Calculations on N-site B (B$_{\mathrm{N}}$) in sinoite (disilicon dinitride oxide) with r2SCAN with HSE06 band edges (remark: further charges may be stable) yield a number of unpaired spins in charge state +4 of 0.00, a number of unpaired spins in charge state +3 of 1, a number of unpaired spins in charge state +2 of 0.00, a number of unpaired spins in charge state +1 of 1, a number of unpaired spins in charge state 0 of 0.00 and a number of unpaired spins in charge state -1 of 1.

Calculations on GaN with an amorphous In$_{0.6}$Hf$_{0.4}$O$_{1.7}$ overlayer with dielectric-dependent PBE0 (remark: a learned potential made the glass) yield a computed insulator bandgap E$_g$ of 3.769 eV.

With DFT-r2SCAN, we obtain for La3Rh7Cu2 (R-3m) a bulk modulus B$_0$ of 151 GPa.

With DFT-r2SCAN, we obtain for Cu1 Ge1 Se3 Y1 (Cmcm) a zz component of the Y electric-field-gradient tensor in its principal axis system of -1.82 ×10²¹ V/m², an EFG asymmetry parameter η at the Y site of 0.17, a zz component of the Cu electric-field-gradient tensor in its principal axis system of 1.14 ×10²¹ V/m², an EFG asymmetry parameter η at the Cu site of 0.13, a magnitude of e²qQ/h at the Cu site of 6.07 MHz and a frequency of the uppermost Cu NQR line of 3.04 MHz.

Calculations on LaRhP (I41md) with DFT-r2SCAN yield an enthalpy of formation of -1.4 eV/atom.

Calculations on the (110) surface plane of Al1 In1 P2 (I$\bar{4}$2d) (P termination above InAl) with DFT-r2SCAN yield an onset of empty surface states below the bulk CB edge of 0.32 eV and an azimuthally averaged tensile surface stress of 0.5 N/m.

With r2SCAN shifted to the HSE06 gap, we obtain for plumbic oxide (PbO$_2$) (I4/m) a computed E$_{onset}$ − E$_g$ of 0.59 eV, an optical absorption edge at 10 μm⁻¹ (direct transitions only) of 2.67 eV, a direct-transition absorption coefficient α(589 nm) of 3.6 per μm and an ideal solar conversion efficiency of a 0.5 micron thick PV cell without phonon-assisted absorption of 16.5 %.

With PET-OMAD-S (machine-learned potential), we obtain for Ga1 Ta3 (Pmmn) a lowest zone-centre optic mode frequency (negative when imaginary) of -35.23 cm⁻¹.

With DFT-r2SCAN, we obtain for GdGaGe2O7 (P21/c) (at 300 K) a percentage ratio of third-order to harmonic forces under classical thermal sampling of 14, a percentage contribution of four-phonon processes to the scattering of heat-carrying phonons of 5 and a coherence contribution to lattice thermal conductivity in percent of 11.

With r2SCAN with HSE06 band edges, we obtain for Zn-site Li (Li$_{\mathrm{Zn}}$) in P2 S6 Zn1 (C2/c) (in the growth that favours it most) (remark: further charges may be stable) a midgap formation energy of -0.04 eV.

With DFT-r2SCAN, we obtain for Ba1 Ca1 Cd1 S3 (Cmcm) a mean electronic dielectric constant ε$_∞$ of 4.892 and a polarization-averaged long-wavelength refractive index of 2.212.

Calculations on SrBi2HfS5O (P1) with DFT-r2SCAN yield an atomic volume of 26 Å³/atom.

With r2SCAN+rVV10, we obtain for Bi1 Cl2 F6 Pa1 (Pmmn) a zz component of the Bi electric-field-gradient tensor in its principal axis system of 72.0 ×10²¹ V/m², an EFG asymmetry parameter η at the Bi site of 0.55, a magnitude of e²qQ/h at the Bi site of 735 MHz, a frequency of the uppermost Bi NQR line of 119 MHz, a zz component of the Pa electric-field-gradient tensor in its principal axis system of 18.2 ×10²¹ V/m² and an EFG asymmetry parameter η at the Pa site of 0.26.

Calculations on a Sn–vacancy defect pair (Sn$_{\mathrm{In}}$–Va$_{\mathrm{In}}$) in zinc blende indium monophosphide (F$\bar{4}$3m) with DFT-HSE06 (remark: Sn_In–v_In can rearrange into a lower defect; shallow levels aren't counted) yield a lowest stable charge state of -2 e.

With r2SCAN+rVV10 with HSE06 band edges, we obtain for Mg-site Co (Co$_{\mathrm{Mg}}$) in Cd1 Mg1 Se1 Te1 (R3m) a PL FWHM (300 K, hole capture, initial charge -1) of 0.24 eV.

When BaZnO2 (P3121) is measured, the volume is 16.84 Å³/atom (diffraction). With DFT-PBEsol, we obtain for barium zinc oxide (BaZnO$_2$) (Pna2$_1$) an atomic volume of 17 Å³/atom.